Computed values

r²SCAN+rVV10 run on LaTiSb2 (space group P4/nmm) (remark: metallic, and in good metals electrons carry most of the heat) finished: bulk modulus divided by modulus of rigidity = 1.67, longitudinal sound velocity vL = 4.43 km s⁻¹, transverse wave speed cT = 2.55 km s⁻¹, average elastic wave velocity vm = 2.83 km s⁻¹, T_Debye = 283 K, glass limit of κ_lat = 0.60 W m⁻¹ K⁻¹
r2SCAN meta-GGA run on Sr2IrPd3Sn4 (space group P-4m2) (remark: metallic, and in good metals electrons carry most of the heat) finished: bulk modulus divided by modulus of rigidity = 3.74, longitudinal sound velocity vL = 3.69 km s⁻¹, transverse wave speed cT = 1.64 km s⁻¹, average elastic wave velocity vm = 1.85 km s⁻¹, T_Debye = 194 K, glass limit of κ_lat = 0.48 W m⁻¹ K⁻¹
r2SCAN meta-GGA run on YScRh (space group P-62m) (remark: metallic, and in good metals electrons carry most of the heat) finished: bulk modulus divided by modulus of rigidity = 6.06, longitudinal sound velocity vL = 4.21 km s⁻¹, transverse wave speed cT = 1.55 km s⁻¹, average elastic wave velocity vm = 1.76 km s⁻¹, T_Debye = 187 K, glass limit of κ_lat = 0.52 W m⁻¹ K⁻¹
r2SCAN meta-GGA run on double perovskite Ba2YbRuO6 finished: bulk modulus divided by modulus of rigidity = 1.72, longitudinal sound velocity vL = 5.98 km s⁻¹, transverse wave speed cT = 3.42 km s⁻¹, average elastic wave velocity vm = 3.80 km s⁻¹, T_Debye = 467 K, glass limit of κ_lat = 1.2 W m⁻¹ K⁻¹
r2SCAN meta-GGA run on LaMg8Ir4 (space group I4/mmm) (remark: metallic, and in good metals electrons carry most of the heat) finished: bulk modulus divided by modulus of rigidity = 2.68, longitudinal sound velocity vL = 4.35 km s⁻¹, transverse wave speed cT = 2.17 km s⁻¹, average elastic wave velocity vm = 2.44 km s⁻¹, T_Debye = 274 K, glass limit of κ_lat = 0.69 W m⁻¹ K⁻¹
r2SCAN meta-GGA run on CaCuAg2Al2 (space group Cmmm) (remark: metallic, and in good metals electrons carry most of the heat) finished: bulk modulus divided by modulus of rigidity = 1.82, longitudinal sound velocity vL = 5.08 km s⁻¹, transverse wave speed cT = 2.86 km s⁻¹, average elastic wave velocity vm = 3.18 km s⁻¹, T_Debye = 358 K, glass limit of κ_lat = 0.86 W m⁻¹ K⁻¹
r²SCAN+rVV10 run on C10H5FO3 (space group P-1) finished: bulk modulus divided by modulus of rigidity = 2.21, longitudinal sound velocity vL = 3.84 km s⁻¹, transverse wave speed cT = 2.04 km s⁻¹, average elastic wave velocity vm = 2.28 km s⁻¹, T_Debye = 319 K, glass limit of κ_lat = 0.97 W m⁻¹ K⁻¹
r2SCAN meta-GGA run on Ba3CaTe2O9 (space group P-3m1) (remark: metallic, and in good metals electrons carry most of the heat) finished: bulk modulus divided by modulus of rigidity = 1.72, longitudinal sound velocity vL = 5.79 km s⁻¹, transverse wave speed cT = 3.32 km s⁻¹, average elastic wave velocity vm = 3.68 km s⁻¹, T_Debye = 441 K, glass limit of κ_lat = 1.1 W m⁻¹ K⁻¹
r2SCAN meta-GGA run on NiZn13 (space group C2/m) (remark: metallic, and in good metals electrons carry most of the heat) finished: bulk modulus divided by modulus of rigidity = 2.43, longitudinal sound velocity vL = 4.50 km s⁻¹, transverse wave speed cT = 2.32 km s⁻¹, average elastic wave velocity vm = 2.60 km s⁻¹, T_Debye = 322 K, glass limit of κ_lat = 0.88 W m⁻¹ K⁻¹
r²SCAN+U+rVV10 run on CrSbF10 (space group P21/c) finished: bulk modulus divided by modulus of rigidity = 1.42, longitudinal sound velocity vL = 2.93 km s⁻¹, transverse wave speed cT = 1.77 km s⁻¹, average elastic wave velocity vm = 1.95 km s⁻¹, T_Debye = 248 K, glass limit of κ_lat = 0.65 W m⁻¹ K⁻¹
r2SCAN meta-GGA run on Sr6CdSn(BO3)6 (space group R-3) finished: bulk modulus divided by modulus of rigidity = 1.97, longitudinal sound velocity vL = 5.56 km s⁻¹, transverse wave speed cT = 3.06 km s⁻¹, average elastic wave velocity vm = 3.41 km s⁻¹, T_Debye = 437 K, glass limit of κ_lat = 1.2 W m⁻¹ K⁻¹
r2SCAN meta-GGA run on MnCoPtGa (space group F-43m) (remark: metallic, and in good metals electrons carry most of the heat) finished: bulk modulus divided by modulus of rigidity = 2.49, longitudinal sound velocity vL = 4.86 km s⁻¹, transverse wave speed cT = 2.48 km s⁻¹, average elastic wave velocity vm = 2.78 km s⁻¹, T_Debye = 349 K, glass limit of κ_lat = 0.97 W m⁻¹ K⁻¹
r2SCAN meta-GGA run on ZrPd3Zn2 (space group P-3m1) (remark: metallic, and in good metals electrons carry most of the heat) finished: bulk modulus divided by modulus of rigidity = 8.59, longitudinal sound velocity vL = 4.29 km s⁻¹, transverse wave speed cT = 1.36 km s⁻¹, average elastic wave velocity vm = 1.55 km s⁻¹, T_Debye = 185 K, glass limit of κ_lat = 0.63 W m⁻¹ K⁻¹
r2SCAN meta-GGA run on YAg2ScO4 (space group P-3m1) finished: bulk modulus divided by modulus of rigidity = 3.75, longitudinal sound velocity vL = 5.43 km s⁻¹, transverse wave speed cT = 2.41 km s⁻¹, average elastic wave velocity vm = 2.72 km s⁻¹, T_Debye = 327 K, glass limit of κ_lat = 0.93 W m⁻¹ K⁻¹
r2SCAN meta-GGA run on CsKNa2Li12Si4O16 (space group I4/m) finished: bulk modulus divided by modulus of rigidity = 1.68, longitudinal sound velocity vL = 6.71 km s⁻¹, transverse wave speed cT = 3.86 km s⁻¹, average elastic wave velocity vm = 4.29 km s⁻¹, T_Debye = 580 K, glass limit of κ_lat = 1.7 W m⁻¹ K⁻¹
r2SCAN meta-GGA run on La2HfRh4Ge3 (space group P-4m2) (remark: metallic, and in good metals electrons carry most of the heat) finished: bulk modulus divided by modulus of rigidity = 3.00, longitudinal sound velocity vL = 4.59 km s⁻¹, transverse wave speed cT = 2.21 km s⁻¹, average elastic wave velocity vm = 2.48 km s⁻¹, T_Debye = 276 K, glass limit of κ_lat = 0.70 W m⁻¹ K⁻¹
r2SCAN meta-GGA run on Ca9Sn3O2 (space group P-3m1) finished: bulk modulus divided by modulus of rigidity = 1.13, longitudinal sound velocity vL = 5.45 km s⁻¹, transverse wave speed cT = 3.47 km s⁻¹, average elastic wave velocity vm = 3.82 km s⁻¹, T_Debye = 389 K, glass limit of κ_lat = 0.81 W m⁻¹ K⁻¹
r2SCAN meta-GGA run on La3Ru4Sn13 (space group Pm-3n) (remark: metallic, and in good metals electrons carry most of the heat) finished: bulk modulus divided by modulus of rigidity = 2.26, longitudinal sound velocity vL = 4.20 km s⁻¹, transverse wave speed cT = 2.22 km s⁻¹, average elastic wave velocity vm = 2.48 km s⁻¹, T_Debye = 257 K, glass limit of κ_lat = 0.58 W m⁻¹ K⁻¹; vs experiment: Debye temperature 150 K (polycrystal, calorimetric, T³ term of low-temperature specific heat)
r2SCAN meta-GGA run on Sc5Zn3 (space group P4/mmm) (remark: metallic, and in good metals electrons carry most of the heat) finished: bulk modulus divided by modulus of rigidity = 1.59, longitudinal sound velocity vL = 5.53 km s⁻¹, transverse wave speed cT = 3.24 km s⁻¹, average elastic wave velocity vm = 3.59 km s⁻¹, T_Debye = 392 K, glass limit of κ_lat = 0.90 W m⁻¹ K⁻¹
r2SCAN meta-GGA run on Sr3Cu2Sn4 (space group C2/m) (remark: metallic, and in good metals electrons carry most of the heat) finished: bulk modulus divided by modulus of rigidity = 1.69, longitudinal sound velocity vL = 3.86 km s⁻¹, transverse wave speed cT = 2.22 km s⁻¹, average elastic wave velocity vm = 2.47 km s⁻¹, T_Debye = 239 K, glass limit of κ_lat = 0.49 W m⁻¹ K⁻¹
r2SCAN meta-GGA run on Sr2Pt4ZnAl3 (space group P-4m2) (remark: metallic, and in good metals electrons carry most of the heat) finished: bulk modulus divided by modulus of rigidity = 5.75, longitudinal sound velocity vL = 3.71 km s⁻¹, transverse wave speed cT = 1.40 km s⁻¹, average elastic wave velocity vm = 1.58 km s⁻¹, T_Debye = 175 K, glass limit of κ_lat = 0.50 W m⁻¹ K⁻¹
r²SCAN+rVV10 run on Ti2IrS6 (space group C2/m) (remark: metallic, and in good metals electrons carry most of the heat) finished: bulk modulus divided by modulus of rigidity = 1.89, longitudinal sound velocity vL = 3.96 km s⁻¹, transverse wave speed cT = 2.21 km s⁻¹, average elastic wave velocity vm = 2.46 km s⁻¹, T_Debye = 274 K, glass limit of κ_lat = 0.65 W m⁻¹ K⁻¹
r2SCAN meta-GGA run on Ru5Al4Si (space group P4/mmm) (remark: metallic, and in good metals electrons carry most of the heat) finished: bulk modulus divided by modulus of rigidity = 1.90, longitudinal sound velocity vL = 6.98 km s⁻¹, transverse wave speed cT = 3.88 km s⁻¹, average elastic wave velocity vm = 4.32 km s⁻¹, T_Debye = 547 K, glass limit of κ_lat = 1.5 W m⁻¹ K⁻¹
r2SCAN meta-GGA run on Ca2Pt3AuAl4 (space group P-4m2) (remark: metallic, and in good metals electrons carry most of the heat) finished: bulk modulus divided by modulus of rigidity = 5.03, longitudinal sound velocity vL = 4.01 km s⁻¹, transverse wave speed cT = 1.59 km s⁻¹, average elastic wave velocity vm = 1.80 km s⁻¹, T_Debye = 201 K, glass limit of κ_lat = 0.56 W m⁻¹ K⁻¹
r2SCAN meta-GGA run on L21 Mn2VSi (remark: metallic, and in good metals electrons carry most of the heat) finished: bulk modulus divided by modulus of rigidity = 1.78, longitudinal sound velocity vL = 7.97 km s⁻¹, transverse wave speed cT = 4.52 km s⁻¹, average elastic wave velocity vm = 5.03 km s⁻¹, T_Debye = 670 K, glass limit of κ_lat = 1.9 W m⁻¹ K⁻¹
r2SCAN meta-GGA run on CoPt9In2 (space group P4/mmm) (remark: metallic, and in good metals electrons carry most of the heat) finished: bulk modulus divided by modulus of rigidity = 3.23, longitudinal sound velocity vL = 4.20 km s⁻¹, transverse wave speed cT = 1.97 km s⁻¹, average elastic wave velocity vm = 2.22 km s⁻¹, T_Debye = 264 K, glass limit of κ_lat = 0.72 W m⁻¹ K⁻¹
r²SCAN+U run on CrTiO4 (space group C2/m) finished: bulk modulus divided by modulus of rigidity = 2.69, longitudinal sound velocity vL = 8.55 km s⁻¹, transverse wave speed cT = 4.26 km s⁻¹, average elastic wave velocity vm = 4.78 km s⁻¹, T_Debye = 631 K, glass limit of κ_lat = 1.9 W m⁻¹ K⁻¹
r2SCAN meta-GGA run on Hf2FeIr2CuGa2 (space group P-4m2) (remark: metallic, and in good metals electrons carry most of the heat) finished: bulk modulus divided by modulus of rigidity = 3.70, longitudinal sound velocity vL = 4.23 km s⁻¹, transverse wave speed cT = 1.89 km s⁻¹, average elastic wave velocity vm = 2.13 km s⁻¹, T_Debye = 256 K, glass limit of κ_lat = 0.73 W m⁻¹ K⁻¹
r2SCAN meta-GGA run on V6W5Al (space group Immm) (remark: metallic, and in good metals electrons carry most of the heat) finished: bulk modulus divided by modulus of rigidity = 2.72, longitudinal sound velocity vL = 5.44 km s⁻¹, transverse wave speed cT = 2.70 km s⁻¹, average elastic wave velocity vm = 3.03 km s⁻¹, T_Debye = 371 K, glass limit of κ_lat = 1.0 W m⁻¹ K⁻¹
r2SCAN meta-GGA run on Ta3Ge (space group I-4) (remark: metallic, and in good metals electrons carry most of the heat) finished: bulk modulus divided by modulus of rigidity = 2.73, longitudinal sound velocity vL = 4.61 km s⁻¹, transverse wave speed cT = 2.29 km s⁻¹, average elastic wave velocity vm = 2.57 km s⁻¹, T_Debye = 296 K, glass limit of κ_lat = 0.76 W m⁻¹ K⁻¹
r²SCAN+U run on Bi2NiO6 (space group Pnnm) finished: bulk modulus divided by modulus of rigidity = 1.92, longitudinal sound velocity vL = 4.75 km s⁻¹, transverse wave speed cT = 2.63 km s⁻¹, average elastic wave velocity vm = 2.93 km s⁻¹, T_Debye = 370 K, glass limit of κ_lat = 1.0 W m⁻¹ K⁻¹
r2SCAN meta-GGA run on Mg4Pd3 (space group R-3) (remark: metallic, and in good metals electrons carry most of the heat) finished: bulk modulus divided by modulus of rigidity = 2.77, longitudinal sound velocity vL = 4.71 km s⁻¹, transverse wave speed cT = 2.32 km s⁻¹, average elastic wave velocity vm = 2.61 km s⁻¹, T_Debye = 306 K, glass limit of κ_lat = 0.81 W m⁻¹ K⁻¹